BaHOBr (P63mc) / PBEsol / second-order elastic constant C33: 58.10 GPa / second-order elastic constant C44: 3.98 GPa / VRH Poisson's ratio: 0.368 / vL (polycrystal): 3.188 km/s / transverse sound velocity vt of the polycrystalline aggregate: 1.455 km/s / θD from elastic constants: 172.2 K
sanmartinite (ZnWO4) / AM05 / second-order elastic constant C33: 283 GPa / second-order elastic constant C44: 62.9 GPa / second-order elastic constant C66: 21.4 GPa
YAB (YAl3(BO3)4) (#155) / LDA / second-order elastic constant C33: 273 GPa / second-order elastic constant C44: 73.5 GPa / second-order elastic constant C66: 98.3 GPa; vs measured: C33 270.9 GPa (295 K, ultrasonic pulse-echo), C44 74.9 GPa (295 K, ultrasonic pulse-echo)
Ta2WPtSe8 (#156) / rVV10 / second-order elastic constant C33: 49.80 GPa / second-order elastic constant C44: 8.14 GPa / VRH Poisson's ratio: 0.287